compound & space group & case & theory & remark & result & measured \\
\hline
amorphous Ta–O (28.6 at.% Ta and 71.4 at.% O) & - & silicon at the oxygen position (SiO), mean across sites & hybrid DFT (HSE06) & this method failed its lab check; a learned potential made the glass & defect U_eff, charge state 0 0.76 eV; defect U_eff, charge state -1 -0.15 eV & - \\
LiCo$_{2}$IO$_{6}$ & R3, No. 146 & biaxially strained by +0.75% in the (10$\bar{1}$0) plane & BEEF-vdW & - & theoretical direct gap E$_{g}$,dir 0.599 eV & - \\
CuNiFe2Cr8S16 & R3m & - & DFT (r2SCAN) & - & number of 3d electrons per chromium atom in filled states 4.7; occupied Cr 3d band center relative to the valence band maximum -2.55 eV; number of 3p electrons per sulfur atom in filled states 4.7; occupied S 3p band center relative to the valence band maximum -3.67 eV & - \\
K2Tl2CdCl6 & C2/m & - & r²SCAN+rVV10 & - & electron effective mass for density of states calculations 0.61 mₑ; effective density of states in the conduction band at 300 K 1.2e+19 per cm³; energy offset of the second conduction band from the first 0.47 eV; effective mass of holes 1.3 mₑ; hole DOS mass m$_{dh}$ 2.4 mₑ; N$_{v}$ at 300 K 9.4e+19 per cm³ & - \\
CsKLi$_{2}$Se$_{2}$ & P4mm, No. 99 & - & DFT (PBEsol) & - & Debye characteristic temperature from elastic data 200.6 K & - \\
V$_{2}$CoGe & P2$_{1}$/m, No. 11 & - & DFT (r2SCAN) & - & ΔH$_{f}$ -0.3 eV per atom & - \\
MgCd2Se3 & P-3m1 & on the lattice of MgCd2S3 & hybrid DFT (HSE06) & - & theoretical band gap E$_{g}$ 1.1 eV & - \\
FeGa$_{3}$ & P4$_{2}$/mnm, No. 136 & temperature: 300 & hybrid DFT (HSE06) & - & lattice contribution to the thermal conductivity at 300 K, maximum over all directions (Boltzmann transport, HSE06) 6.54 W/mK; Tr(κ$_{L}$)/3 of the isotope-pure crystal at 300 K from the phonon Boltzmann equation with HSE06 6.57 W/mK; fraction of the scattering of heat-carrying phonons arising from four-phonon (4ph) processes in an HSE06 Boltzmann transport calculation at 300 K 4.0 %; HSE06 BTE mean free path Λ$_{50}$ at 50% thermal conductivity accumulation at 300 K 63.0 nm; HSE06 lattice thermal conductivity in the a direction at 300 K from the phonon BTE 6.54 W/mK; phononic thermal conductivity κ$_{ph}$ parallel to the crystallographic b axis at 300 K from the BTE at the HSE06 level 6.54 W/mK & thermal conductivity = 3.2 W/(m K) (300 K, less the electrons' part, lattice part) \\
Ca$_{2}$Pd$_{2}$In & Cmmm, No. 65 & - & DFT (r2SCAN) & - & real permittivity ε′ at 633 nm -5.1; imaginary part of the relative permittivity at 633 nm 13 & - \\
Mn$_{2}$WSi & P4/mmm, No. 123 & - & DFT (r2SCAN) & - & avg. Bader charge (Mn) -0.11 e; avg. Bader charge (W) 0.30 e; avg. Bader charge (Si) -0.08 e & - \\
CaLa$_{2}$Ta$_{2}$N$_{6}$ & I4/mmm, No. 139 & - & HSE06 with spin–orbit coupling & - & n$_{i}$(600 K) 3.2e+16 per cm³; n$_{i}$(900 K) 7.6e+17 per cm³ & - \\
alpha-quartz GeO$_{2}$ & - & hydrogen-vacancy pair ($\mathrm{H_{i}}$–$\mathrm{V_{Ge}}$) & PBE0 & v_Ge–H_i(+1) can rearrange into a lower defect; v_Ge–H_i can rearrange into a lower defect; v_Ge can rearrange into a lower defect & binding energy E$_{b}$ for ($\mathrm{V_{Ge}}$–$\mathrm{H_{i}}$)[1+] formed from $\mathrm{V_{Ge}}$[0] + $\mathrm{H_{i}}$[1+] (isolated defects minus complex) 1.52 eV & - \\
ZnIn$_{2}$SnSb$_{4}$ & I$\bar{4}$2m, No. 121 & - & hybrid DFT (HSE06) & - & theoretical direct band gap 0.39 eV & - \\
AuIn$_{2}$ & Fm$\bar{3}$m, No. 225 & +1.8% shear, axes [001] and [110] & DFT (PBEsol) & - & ΔE vs. the undeformed cell 0.253 meV per atom; shearing stress (τ) 0.328 GPa & - \\
CaMnOS & Pnma & - & DFT (r2SCAN) & - & electric field gradient (EFG) V$_{zz}$ at calcium nuclei -3.18 ×10²¹ V/m²; calcium electric field gradient (EFG) asymmetry parameter 0.70; modulus of the calcium nuclear quadrupole coupling e²Qq/h 3.14 MHz; highest Ca NQR frequency 0.638 MHz; electric field gradient (EFG) V$_{zz}$ at manganese nuclei -7.00 ×10²¹ V/m²; manganese electric field gradient (EFG) asymmetry parameter 0.52 & - \\
Cu$_{3}$Zn$_{2}$Sb & P$\bar{3}$m1, No. 164 & - & DFT (LDA) & - & atomic volume 14 A^3/atom & - \\
Rb$_{6}$At$_{2}$Cl$_{3}$ & C2/m, No. 12 & - & r²SCAN+rVV10 & - & ΔH$_{f}$ -1.7 eV per atom & - \\
ZrNH & F$\bar{4}$3m, No. 216 & (110) slab, 8.8 Å thin film & r²SCAN+SOC & doubtful: it includes the strain energy of another functional's geometry & γ$_{surf}$ 1.5 J m⁻² & - \\
TmAgHfS4 & Imma & - & hybrid DFT (HSE06) & 4f levels left out & theoretical direct band gap 1.63 eV; theoretical band gap including spin-orbit coupling 1.61 eV; theoretical lowest direct bandgap including spin-orbit interaction 1.61 eV & - \\
ordered Ge$_{0.5}$Si$_{0.5}$S$_{2}$ & I$\bar{4}$, No. 82 & germanium monovacancy (VGe) & r²SCAN with HSE06 band edges & further charges may be stable & ZPL position for hole capture by a center of charge -2 2.49 eV; relaxation energy E$_{rel}$ (hole capture, initial charge -2) 0.51 eV; avg. phonon energy (h⁺ capture at q = -2) 37 meV; classical barrier height E$_{b}$ for nonradiative h⁺ capture at q = -2 1.93 eV; emission peak energy for radiative hole capture in charge state -2 1.98 eV; full width at half maximum of the emission band at 300 K for hole capture at charge -2 0.41 eV & - \\
B1 NbC & - & - & DFT (r2SCAN) & - & minimum niobium–carbon bond distance d$_{min}$ 2.24 Å & - \\
post-aragonite SrCO$_{3}$ & - & - & DFT (r2SCAN) & - & theoretical band gap E$_{g}$ 5.3 eV & - \\
Fe2Co3Pt & P-1 & - & DFT (r2SCAN) & - & density of states at the Fermi level 0.63 per eV per atom & - \\
Pd$_{3}$Au$_{2}$In$_{2}$ & R$\bar{3}$m, No. 166 & - & DFT (r2SCAN) & - & CIE L* 79; CIELAB red-green coordinate a* 3; b* 12; CIELAB chroma C* 12 & - \\